Computed values

When Ag2MnSnS4 (Pmn21) is calculated with r2SCAN, the compression modulus is 56 GPa.
When rhombohedral Bi2Te3 (R-3m) is calculated with r²SCAN+rVV10, the compression modulus is 30 GPa. Experimentally, it has a bulk modulus of 28.1 GPa (powder, equation-of-state fit below 3.2 GPa).
We ran optB88-vdW on 1T-hafnium diselenide (P-3m1) and found that its compression modulus is 35 GPa.
We ran r2SCAN on Ni2AuSn2Sb2 (R-3m) and found that its compression modulus is 98 GPa.